Computed values

LiCuAl2Si (R3m), no spin; r²SCAN; V/N 19 Å3/atom
tetragonal lithium magnesium titanium oxide Li2MgTiO4 (No. 91); r²SCAN; V/N 9 Å3/atom
VSbO4 (Cc); r2SCAN+rVV10; V/N 14 Å3/atom
hexagonal Ba3Te2O9 (No. 194); r²SCAN; V/N 16 Å3/atom [lab value: volume = 15.19 Å³/atom (diffraction)]